## CaTi₂WO₈ (space group C2/m)
DFT (r2SCAN) results
energy above hull: 121 meV/atom
cohesive energy: 6.49 eV/atom
density: 5.14 g/cm³
formation energy with spin-orbit coupling: -2.975 eV/atom

## CdZn5S4Se2 (space group P3m1), +2.25% shear strain between [0001] and [11-20]
DFT (r2SCAN) results
lowest optical phonon at the zone centre (negative if imaginary): 31.14 cm⁻¹
mean electronic relative permittivity: 5.769
long-wavelength refractive index (mean over directions): 2.402

## MgPd₂Al (space group Fm3̄m)
DFT (r2SCAN) results
permittivity at 633 nm (ε1): -8.6
permittivity at 633 nm (ε2): 3.4

## CsAl₅S₈ (space group I4̄m2)
DFT (r2SCAN) results
density: 2.72 g/cm³
energy above competing phases: 14 meV/atom
cohesive energy: 4.36 eV/atom

## wurtzite GaP (space group P63mc)
DFT (r2SCAN) results
volume: 20.2 Å³/atom
experimental value: GaP (F-43m): volume 20.24 Å³/atom (diffraction)

## Rb2Sn2O3 (space group I213)
phonons at Γ and the response to a field (r2SCAN+rVV10) results
static permittivity, as AMSET was given it: 8.0
polar phonon's effective energy: 42 meV

## Np(HF₂)F₄ (space group C2/m)
r2SCAN+rVV10 results
electrons per atom (filled shells, F 2p): 5.3
band centre from the valence band top (filled shells, F 2p): -3.96 eV

## LiAuF4 (space group C2/c), electrons
r2SCAN with spin–orbit coupling results
highest power factor over relaxation time (300 K): 25 ×10¹⁰ W/(m K² s)
highest power factor over relaxation time (600 K): 31 ×10¹⁰ W/(m K² s)
highest power factor over relaxation time (900 K): 30 ×10¹⁰ W/(m K² s)

## Au₅AsS₄ (space group P1̄)
DFT (r2SCAN) results
formation energy: 0.02 eV/atom

## Sc2Ru3Si5 (space group Ibam)
DFT (r2SCAN) results
nearest neighbours (Ru–Si): 2.30 Å
nearest neighbours (Sc–Si): 2.90 Å

## FeMo2O8(O2) (space group P-1)
r2SCAN+rVV10 results
elastic constant (C11): 23.5 GPa
elastic constant (C12): 18.5 GPa
elastic constant (C13): 20.5 GPa
elastic constant (C22): 85.5 GPa
elastic constant (C23): 33.9 GPa
elastic constant (C33): 105 GPa

## Ca₅Ga₂Al₃Sn (space group P6̄m2)
DFT (r2SCAN) results
states at the Fermi level: 0.38 per eV per atom